According to r²SCAN+rVV10, monoclinic BaPb2O5 in C2/c has a theoretical bandgap energy of 1.0 eV.
At the r²SCAN+rVV10 level, orthorhombic SbSCl (antimony sulfochloride) in Pnma shows a theoretical bandgap energy of 1.9 eV.
At the DFT-r2SCAN level, orthorhombic Pr3Mg2Au3Pb in Amm2 shows a cell volume per atom of 25 Å^3/atom.
According to DFT-PBEsol, rhombohedral PbGeSeTe in R3m (on the lattice of PbSnSeTe) has an average nearest-neighbor distance of 2.942 Å and an average Ge-site bond length (6 nearest neighbors) of 3.005 Å.
According to DFT-r2SCAN, hexagonal KTaTe3 in P63/mmc has a mass density of 5.77 g/cm3, a formation energy with respect to competing phases of 37 meV atom⁻¹, an E_coh per atom of 3.77 eV per atom and a density of states at the Fermi energy of 0.34 per eV per atom.
According to SevenNet-l3i5 (machine-learned potential), monoclinic ordered In0.625Ga0.125Al0.25P0.75As0.25 in Cm has a bulk modulus K of 59 GPa.
According to DFT-PBEsol, cubic lead fluoride has a cell volume per atom of 17 Å^3/atom. Experiment gives it a volume of 17.38 Å³/atom (diffraction).
According to DFT-HSE06, RaZrSe3 in Pm-3m has a theoretical lowest direct bandgap of 1.15 eV.
At the r²SCAN, of the electrons alone, at long wavelengths level, trigonal RbBe2F5 in P321 shows a birefringence Δn of 0.010 and a refraction index of 1.362. As measured, RbBe2F5 (phase not stated) has a refractive index of 1.332 (mean index).
At the the Bethe-Salpeter equation for an X-ray absorption spectrum (on r²SCAN's bands) level, (ClO2)SbF6 in Cmm2 shows a X-ray absorption cross section at the first maximum of the oxygen K edge from the Bethe–Salpeter equation of 3.508 Mb.
According to r²SCAN, of the electrons alone, at long wavelengths, Sr2ZnAs2 in Pmmn has a birefringence Δn of 0.370 and a refraction index of 3.020.
According to revPBE, a sheet of InGaSe2 (+2% uniaxial strain along a shortest lattice vector) (remark: without LO-TO splitting) has a highest optical phonon frequency at Γ of 251 cm^-1.
According to PET-OMat-S (machine-learned potential), Fe3TlSe3 in P63/m has a bulk modulus K of 26 GPa.
According to DD-RSH-CAM with spin-orbit coupling, orthorhombic ordered Cd0.5Zn0.5S in Pna21 has a theoretical bandgap energy of 3.3 eV.
At the DFT (LDA) level, the (11-20) surface of HfMoCN in P3m1 (4.4 Å film) shows an average nearest-neighbor distance of 2.056 Å, a distance between the top and bottom atomic planes of the slab of 3.010 Å and a shortest nearest-neighbor distance of 1.999 Å.
According to r²SCAN+U, monoclinic LiFeAs2O7 in C2 has a mass density of 4.19 g/cm3 and a formation energy with respect to competing phases of -16 meV atom⁻¹.
At the r²SCAN+rVV10 level, tetragonal U3Os3Sb4 in I-42d shows a cell volume per atom of 22 Å^3/atom.
At the DFT-PBEsol level, LiMgAuIn in F-43m shows a net magnetic moment μ of 0.0 Bohr magnetons per atom.
According to DFT-r2SCAN, Cr3Ir in P63/mmc (no spin) has a cell volume per atom of 12 Å^3/atom. In experiments on Cr3Ir (Pm-3n), the volume is 12.85 Å³/atom (diffraction).
At the DFT-PBE level, hexagonal LiMgPt2 in P63/mmc shows a formation energy from the elements of -0.6 eV per atom.
At the DFT-r2SCAN level, tetragonal CaAu6Si2 in I4/mmm shows a mass density of 12.87 g/cm3, a formation energy with respect to competing phases of -26 meV atom⁻¹, an E_coh per atom of 3.87 eV per atom and a density of states at the Fermi energy of 0.31 per eV per atom.
At the HSEsol level, tetragonal Li2CaGeO4 (lithium calcium germanate) in I-42m shows a formation energy from the elements of -2.4 eV per atom.
At the B3LYP level, LiMgN in F-43m shows a theoretical bandgap energy of 4.2 eV. Experimentally, LiMgN (alloy, Fm-3m) has a band gap of 3.2 eV (photoacoustic spectroscopy).
At the DFT-r2SCAN level, CaAg2 in Imma shows a mass density of 6.15 g/cm3, a formation energy with respect to competing phases of -27 meV atom⁻¹, an E_coh per atom of 2.89 eV per atom and a density of states at the Fermi energy of 0.35 per eV per atom.
According to r²SCAN+rVV10, WSi2P4 in P63/mmc has a net magnetic moment μ of 0.0 Bohr magnetons per atom.
At the DFT-r2SCAN level, monoclinic KLa2NbO6 in C2/m shows a cell volume per atom of 16 Å^3/atom.
According to DFT-r2SCAN, hexagonal Li8TiS6 in P63cm has a theoretical bandgap energy of 2.7 eV.
At the DFT-r2SCAN level, CsNaH2 in Cmcm shows a mass density of 2.76 g/cm3, a formation energy with respect to competing phases of 21 meV atom⁻¹ and an E_coh per atom of 1.86 eV per atom.
According to DFT-HSE06, rhombohedral RbNa3TiS4 in R3m has a theoretical lowest direct bandgap of 3.99 eV, a mass density of 1.95 g/cm3 and a formation energy with respect to competing phases of 6 meV atom⁻¹.
At the PBE0@PBE level, Se substituting for S (site 2 of 2) in Ca2HfZrS6 in R3 (1 in 18) shows a theoretical maximum gap around the Fermi energy of 3.273 eV and a theoretical ε(lowest unoccupied) − ε(highest occupied) of 3.273 eV.
At the DFT-PBE level, a 2D form of InSbTe3 (-1% uniaxial strain along a shortest lattice vector) (remark: doubtful: the cells may differ in a second way, such as a distortion that only some of them made, so their differences needn't come from the stated change) shows a theoretical bandgap energy of 0.4 eV.
At the DFT-PBEsol level, orthorhombic PtAlGe in Pnma (wavelength: 633, thickness: 10) shows a chroma √(a*² + b*²) of 6, a flat-surface solar absorptance of 35 %, a daylight transmittance at a film thickness of 10 nm of 37 %, a width of the photon-energy range with indefinite permittivity of 0.00 eV and a polarization contrast in reflectance at 633 nm of 5 points.